trigonal Zr3TaSi2 (No. 164) by PET-OMat-S (machine-learned potential) → bulk modulus 133 GPa
orthorhombic SbOF3 (No. 19) by r²SCAN → bulk modulus 47 GPa
cubic CrSi (No. 198) by GGA-PBEsol → bulk modulus 221 GPa
RbFeF6 (R-3) by GGA-PBEsol → bulk modulus 16 GPa
tetragonal GdRh2B2C (No. 139) by r²SCAN → bulk modulus 211 GPa
orthorhombic Sr2InRhO5 (No. 36) by r²SCAN → bulk modulus 96 GPa
orthorhombic RbLiScHfO3N (No. 51) by r²SCAN+rVV10 → bulk modulus 117 GPa
La3Y5S8 (R-3m) by r²SCAN → bulk modulus 93 GPa
tetragonal LaCoPdSb2 (No. 129) by SevenNet-0 (machine-learned potential) → bulk modulus 105 GPa
Y2MgInN (P4/mmm) by r²SCAN → bulk modulus 89 GPa
tetragonal Ta3W2 (No. 139) by r²SCAN+rVV10 → bulk modulus 246 GPa; vs observed: Ta0.6W0.4 (alloy, Im-3m): bulk modulus = 237.9 GPa (298 K, ultrasonic pulse superposition)
monoclinic Ho8Rh5C12 (No. 12) by r²SCAN → bulk modulus 124 GPa
NdPtSn (Pnma) by r²SCAN → bulk modulus 109 GPa
monoclinic C12H24Br2CaN6O7 (No. 5) by r²SCAN+rVV10 → bulk modulus 18 GPa
rhombohedral Au2BiSb (No. 166) by r²SCAN+rVV10 → bulk modulus 93 GPa
monoclinic Na2Re3S6 (No. 15) by r²SCAN → bulk modulus 40 GPa